Calculated properties

compound  symmetry  case  theory  remark  result  experimental value
BCrFe  Fmmm, orthorhombic  -  DFT-r2SCAN  -  d(log moment)/d(log volume) 2.15; incompressibility K 229 GPa  -
Ba4Te3S  Pmmm  at 300 K  r2SCAN+rVV10  -  phonon thermal conductivity 2.1 W/m·K; phonon thermal conductivity of the isotopically pure crystal 2.1 W/m·K; lattice thermal conductivity at a grain size of 100 nm 1.5 W/m·K; thermal diffusivity due to phonons 2.1 mm²/s; CV 1.00 MJ/(m³ K); anharmonic linewidth/frequency (heat-capacity-weighted, %) 5.4  -
NiO8P2Sr  C2/m, monoclinic  -  r2SCAN+U  -  energy above the ground-state hull 136 meV atom⁻¹; mass density 3.92 g cm⁻³  -
double perovskite lanthanum magnesium titanate  -  holes  HSE06 + spin-orbit coupling  -  peak thermoelectric power factor per relaxation time at 300 K 12 ×10¹⁰ W/(m K² s); peak thermoelectric power factor per relaxation time at 600 K 22 ×10¹⁰ W/(m K² s); peak thermoelectric power factor per relaxation time at 900 K 25 ×10¹⁰ W/(m K² s)  -
thiospinel CoRh2S4  -  -  DFT-r2SCAN  without LO-TO splitting  maximum zone-center phonon frequency (no LO-TO splitting) 367 cm^-1  -
Zr2TiAu  P4/mmm  neutral Zr vacancy, 32-atom cell, from the pure elements  DFT-HSE06  doubtful: it includes the strain energy of another functional's geometry  formation enthalpy 2.23 eV  -
Au2Pb3  P63/mmc, hexagonal  +1% biaxial strain in the (0001) plane  LAK  -  density of states within about 0.2 eV of the Fermi energy 0.484 states/eV per atom  -
monoclinic HfSe3(001) contacted by cubic RuAl(110)  -  -  r2SCAN+rVV10 with HSE06 band edges  this method failed a lab check: a barrier's change between two metals on one substrate  n-type SBH 0.03 eV; p-type SBH 0.80 eV  -
BaIn2O4  P21/c, monoclinic  -  HSE06+D3  -  calculated smallest direct band-gap energy Eg,dir 2.91 eV  band gap 2.8 eV (monoclinic, powder, diffuse reflectance)
Br6Cs4Ge  R-3c, rhombohedral  -  DFT-HSE06  -  calculated VBM–CBM gap 4.34 eV  -
Co6HfPd8  P-3, trigonal  -  DFT-r2SCAN  -  mass density 11.20 g cm⁻³; energy above the lowest-energy combination of other phases 75 meV atom⁻¹; E_coh per atom 4.70 eV/atom; density of states at the Fermi energy 0.62 per eV per atom  -
β-tin  I41/amd, tetragonal  (001) surface plane  DFT-r2SCAN  -  specific surface energy 0.48 J m-2  Sn (I41/amd): mean surface energy 0.69 J/m²
L10 iron platinum  -  -  DFT-r2SCAN  -  shear modulus 88.6 GPa; elastic modulus 234 GPa; negative ratio of transverse to axial strain 0.32; mass density 15 g cm⁻³; incompressibility K 218 GPa; A^U 0.84  FePt (L1_0 tetragonal, P4/mmm): bulk modulus 231 GPa (300 K, high-pressure synchrotron powder XRD); FePt (tetraferroplatinum, tetragonal, P4/mmm): density 15.16 g/cm³
Cr2O8Pt  C2/m, monoclinic  at 300 K  r2SCAN+rVV10  -  median vg (heat carriers, lowest-κ direction) 1.3 km/s; median τ of heat-carrying phonons along the direction of lowest κ 10 ps  -
Li2HfO3  C2/c  Nb on Hf's site  DD-RSH-CAM  -  charge-state transition level (2-/3-) referenced to the VBM 7.66 eV; charge-state transition level (2-/3-) under the CBM 0.01 eV  -
Ni6Si4Ti  P-6m2, hexagonal  -  PET-OMat-S (machine-learned potential)  -  lowest zone-centre optic mode frequency (negative when imaginary) 130.5 cm^-1  -